DFT results

With hybrid DFT (HSE06), we obtain for Lu2Cr2CSi2 (Fmmm) a D(E) averaged from about 0.4 eV below to about 0.4 eV above E$_F$ of 0.340 states/eV per atom.
Calculations on the Vac$_{O}$ defect in pseudowollastonite-type BaGeO$_3$ (C2/c) (8f (0.22, 0.41, 0.39)) with hybrid DFT (HSE06) (remark: further charges may be stable) yield a (+/2+) level relative to the valence band maximum of 1.25 eV, a (+/2+) level's depth below the conduction band minimum of 4.17 eV, a (0/+) level relative to the valence band maximum of 2.07 eV and a donor ionization energy (0/+) of 3.35 eV.
With DFT (r2SCAN), we obtain for Ag$_4$GeO$_5$ (I4) a number of 2p electrons per oxygen atom in filled states of 5.0 and a DOS-weighted average of E − E$_{VBM}$ over occupied O 2p states of -3.47 eV.
Calculations on Na2Pb3ZrS6 (C2/m) with DFT (r2SCAN) yield an electric field gradient V$_{zz}$ at Na of 0.32 ×10²¹ V/m², an electric field gradient asymmetry η at the sodium nucleus of 0.92, a Na quadrupolar coupling magnitude of 0.795 MHz, a max. NQR freq. (Na) of 0.450 MHz, an electric field gradient V$_{zz}$ at Zr of 5.03 ×10²¹ V/m² and an electric field gradient asymmetry η at the zirconium nucleus of 0.09.
Calculations on FeNi$_{14}$Sb (P4/mmm) with DFT (r2SCAN) yield a number of 5p electrons per antimony atom in filled states of 3.7 and a centre of gravity of the occupied Sb 5p states with respect to the Fermi energy of -5.69 eV.
Calculations on Heusler Fe$_2$MnSi with MS2 yield a Fe spin moment of 1.04 Bohr magnetons and a Mn spin moment of 2.14 Bohr magnetons. When it is measured, the ordered moment is 2.3 μB (L2_1 full Heusler, for Mn, neutron diffraction).
Calculations on ZnCoSnF$_6$ (P312) with r²SCAN+U yield a shear elastic modulus of 22.6 GPa, a Young's modulus (Y) of 61.7 GPa, a negative ratio of transverse to axial strain of 0.37, a crystal density of 4.68 g/cc, an inverse volume compressibility of 73.9 GPa and a universal elastic anisotropy (A$_U$) of 1.2.
With r²SCAN+rVV10, we obtain for non-crystalline Si–Ge–Ca–O (28.1 at.% Si, 3.4 at.% Ge, 2.7 at.% Ca and 65.8 at.% O) (remark: a learned potential made the glass; the cells have voids) a κ$_{min}$ (Cahill-Pohl, 300 K) of 0.98 W m-1 K-1, a high-temperature amorphous limit of thermal conductivity (Cahill–Pohl) of 1.1 W m-1 K-1, a longitudinal elastic wave speed of 5.43 km s⁻¹ and a transverse sound velocity of 3.31 km s⁻¹.
Calculations on TaVMn$_2$ (P4/mmm) with DFT (r2SCAN) yield a V quadrupolar coupling magnitude of 1.11 MHz, a max. NQR freq. (V) of 0.238 MHz and an electric field gradient V$_{zz}$ at Mn of -0.01 ×10²¹ V/m².
With DFT (r2SCAN), we obtain for Ba$_3$AgSn (P2$_1$/m) a number of 5p electrons per barium atom in filled states of 6.0, a centre of gravity of the occupied Ba 5p states with respect to the Fermi energy of -14.54 eV, a number of 4d electrons per silver atom in filled states of 9.9, a centre of gravity of the occupied Ag 4d states with respect to the Fermi energy of -5.07 eV, a number of 5s electrons per tin atom in filled states of 1.7 and a centre of gravity of the occupied Sn 5s states with respect to the Fermi energy of -6.69 eV.
Calculations on the (103) surface of SrCu2Si2 (I4/mmm) with DFT (r2SCAN) yield a work function φ of 3.5 eV.
Calculations on Sr$_2$Ca$_2$Cu$_3$GaO$_9$ (Ima2) with DFT (r2SCAN) yield a shear elastic modulus of 64.3 GPa, a Young's modulus (Y) of 165 GPa, a negative ratio of transverse to axial strain of 0.28, a crystal density of 5.17 g/cc, an inverse volume compressibility of 124 GPa and a universal elastic anisotropy (A$_U$) of 0.27.
Calculations on the Ga$_{Zn}$ defect in Ra$_2$ZnTeO$_6$ (Fm-3m) (1 in every 4 substituted) with hybrid DFT (HSE06) yield a calculated largest energy gap near the Fermi level of 1.497 eV and a calculated E$_{LUMO}$ − E$_{HOMO}$ of 0.000 eV.
With DFT (r2SCAN), we obtain for CsK(ClO4)2 (P21/m) a crystal density of 2.94 g/cc, a formation energy ΔE$_{cp}$ relative to the most competing phases of 30 meV per atom and an E$_{coh}$ per atom of 2.97 eV per atom.
With r²SCAN+rVV10, we obtain for HgAlCl$_4$ (P-1) an average partial charge on mercury by Bader partitioning of 0.57 e, an average partial charge on aluminum by Bader partitioning of 2.46 e and an average partial charge on chlorine by Bader partitioning of -0.76 e.
With DFT (r2SCAN), we obtain for Fe$_8$Co$_{16}$Sn$_7$B (Fm-3m) a formation energy from the elements of 0.0 eV per atom.